Calculated properties

We ran r²SCAN shifted to the HSE06 gap on alpha-Li2ZnGeS4 and found that its static index of refraction (electronic only) is 2.15, its electronic part of the relative permittivity (εel) is 4.63, its n(589 nm) is 2.23, its Δn(λ → ∞) is 0.019, its birefringence at 589 nm is 0.027 and its Abbe number is 21. When Cu4Zn2InO8 [I4/mmm] is calculated with r²SCAN, the maximum local magnetic moment is 0.40 μ_B, the magnetisation μ0M is 0.00 T, the magnitude of the spin polarization at the Fermi level is 0.00 % and the ferromagnetic stabilization energy relative to the lowest competing magnetic order is -29 meV per magnetic atom. When Hg2Zn3S2Te3 [R3m] is calculated with HSE06, the theoretical Eg (direct) is 0.181 eV. We ran r²SCAN+rVV10 with HSE06 band edges on antisite germanium on the oxygen sublattice in inverse perovskite Sr3GeO [Pnma] (remark: further charges may be stable) and found that its (-/2-) thermodynamic transition level above the valence band edge is 0.70 eV and its (-/2-) thermodynamic transition level below the conduction band edge is 0.04 eV. When Cmcm Nb2B3(010) on P42/mnm MnF2(100) is calculated with r²SCAN+rVV10 (remark: this method failed a lab check: work of separation), the work of separation W_sep is 1.62 J m-2. We ran r²SCAN on Y6Pt13Ga4 [Im-3m] and found that its unscreened free-electron (Drude) plasma energy is 2.73 eV, its energy of the lowest plasmon mode is 12.56 eV, its negative of the ratio of the real to the imaginary part of the permittivity at 633 nm is 0.10, its solar energy absorption of an opaque layer is 44 %, its daylight transmittance of a 10 nm film is 31 % and its interband ε2 averaged over 800–2500 nm is 38. When Cd5S2Se2Te [R3m] is calculated with TM, the DOS near EF (about ±0.2 eV) is 0.121 states/eV per atom. We ran r²SCAN+rVV10 shifted to the HSE06 gap on Cs2HgAlBr5 [I4mm] and found that its static index of refraction (electronic only) is 1.92, its electronic part of the relative permittivity (εel) is 3.68, its n(589 nm) is 1.98, its Δn(λ → ∞) is 0.019, its birefringence at 589 nm is 0.019 and its Abbe number is 20. We ran r²SCAN on YNiRhGe2 [P4/nmm] and found that its occupation n_4s per Ge atom is 1.4, its mean energy of the filled germanium 4s states measured from the Fermi level is -9.34 eV, its occupation n_4p per Ge atom is 2.9 and its mean energy of the filled germanium 4p states measured from the Fermi level is -3.72 eV. When B substituting for C (next to 3 Hf and 3 Ta) in V2HfTa2C5 [R3m] (1 in 20) is calculated with r²SCAN (remark: doubtful), the ΔE_sub is 0.81 eV. We ran HSE06 on orthorhombic MgSiN2 [Pna21] and found that its theoretical Eg (direct) is 6.043 eV and its median optical transition energy is 10.96 eV. In experiments on MgSiN2 (Pna21), the smallest direct gap is 6.35 eV (film, optical transmittance). We ran r²SCAN + spin-orbit coupling on In4GeS4 [Pa-3] and found that its intrinsic electrical conductivity divided by the relaxation time at 900 K is 0.00037 ×10¹⁸ per Ω m s. When the K3AsS4 (011) surface [Pnma] (S-terminated, with KS beneath, from the bulk band edges) is calculated with r²SCAN+rVV10, the CBM depth below vacuum is 2.82 eV. When Sb_Si substitutional impurity at the HfSi2(010)∥Si(001) interface (1.69×10¹⁴/cm²) is calculated with r²SCAN (remark: an idealized interface; this method failed its lab check), the n-SBH shift relative to the undoped interface is -0.05 eV. When SrUS3 [Pnma] is calculated with r²SCAN, the ⟨V_Bader⟩(Sr) is 18.4 Å3, the ⟨V_Bader⟩(U) is 19.6 Å3 and the ⟨V_Bader⟩(S) is 28.1 Å3. We ran r²SCAN on Ti3Co2Cu [P4/mmm] (-3% biaxial strain in the (001) plane) and found that its perpendicular strain ε⊥ along the (001) normal is 3.399 %. We ran r²SCAN on La2Pd2Ag [P4/mbm] and found that its energy below which phonons contribute half of the electrical resistivity at 77 K is 7.6 meV. We ran r²SCAN on antifluorite Li2Te [Fm-3m] (at 300 K) and found that its third- to second-order force ratio F3/F2 in percent at classical thermal displacements is 29, its percentage contribution of four-phonon processes to the scattering of heat-carrying phonons is 14 and its 100 × κC/(κP + κC) is 2. When substitutional nitrogen on the oxygen site (site 1 of 4) in La3ScO6 [Cmc2_1] (1/24 substitution) is calculated with HSE06, the ΔE_sub is 5.70 eV. We ran r²SCAN+U on K2CoF4 [C2/m] and found that its K-projected mean phonon frequency is 129 1/cm, its Co-projected mean phonon frequency is 233 1/cm and its F-projected mean phonon frequency is 239 1/cm. When Li3CaCuN2 [Imma] is calculated with r²SCAN shifted to the HSE06 gap, the theoretical absorption edge offset above Eg is 0.19 eV, the direct absorption edge (α = 10 μm⁻¹) is 1.49 eV, the optical absorption coefficient for vertical transitions at a wavelength of 589 nm is 9.0 per μm and the maximum theoretical PV efficiency for a 0.5-micrometer-thick absorber (direct absorption only) is 26.4 %. We ran HSE06 on antiperovskite Ca3SnO (uniaxial strain ∥ [111]: +1.5%) and found that its volume is 22.8 A^3/atom. Experiment gives unstrained Ca3SnO (Pm-3m) a volume of 22.59 Å³/atom (diffraction). When Fe2PdO5 [C2/c] is calculated with r²SCAN+U, the mean Bader effective charge QB of Fe is 1.92 e, the mean Bader effective charge QB of Pd is 1.53 e and the mean Bader effective charge QB of O is -1.07 e. We ran r²SCAN+rVV10 on the hafnium silicate (101) (zircon type)/platinum(001) interface (remark: this method failed a lab check: a work of adhesion's change between two substrates) and found that its work of separation W_sep is 1.62 J m-2, its W_adh (upper limit 2 × metal surface energy) is 1.62 J m-2 and its contact angle (CA) is 111 deg. We ran r²SCAN+U+rVV10 on CsMn4Cl9 [I4_1/a] and found that its ⟨V_Bader⟩(Cs) is 37.9 Å3, its ⟨V_Bader⟩(Mn) is 11.2 Å3 and its ⟨V_Bader⟩(Cl) is 29.2 Å3. We ran PBEsol on MnO [P6_3mc] (in the unit cell of CdO) and found that its max. atomic spin moment ms is 4.314 μ_B. Measurements on unstrained MnO (Fm-3m) find an ordered moment of 5 μB (for Mn, neutron diffraction). When Pd2InSn [Imma] is calculated with r²SCAN, the free-carrier plasma frequency is 5.25 eV, the rms band velocity at the Fermi level is 8.19 ×10⁵ m/s, the ρ0 × λ is 15.8 ×10⁻¹⁶ Ω m², the minimum plasma energy ħω_p is 5.18 eV, the Drude plasma energy (maximum over directions) is 5.32 eV and the resistivity × MFP along the best axis is 14.9 ×10⁻¹⁶ Ω m². When HfTeS [P3m1] is calculated with r²SCAN+rVV10, the formation energy from the elements is -1.37 eV atom⁻¹. When Sc4GaN2S [P-6m2] is calculated with r²SCAN, the shear modulus of elasticity is 92.1 GPa, the modulus of elasticity is 224 GPa, the Poisson's ratio is 0.21, the mass density is 4.26 g/cc, the bulk modulus is 130 GPa and the universal elastic anisotropy (AU) is 0.01. We ran r²SCAN on GdTiO3Cl [C2/m] and found that its electron effective mass along [010] is 2.4 mₑ and its me* along a is 27 mₑ. We ran r²SCAN+rVV10 and r²SCAN on Sn5O6 [P2_1/c] and found that its centre of the most intense infrared absorption band is 445 1/cm, its IIR of the strongest band is 3373 km/mol, its ΣI_IR is 9977 km/mol and its wavenumber of the highest-lying longitudinal polar phonon is 678 1/cm. When RbAuS2 [P4/mbm] is calculated with PBEsol, the CBM effective mass is 0.65 mₑ.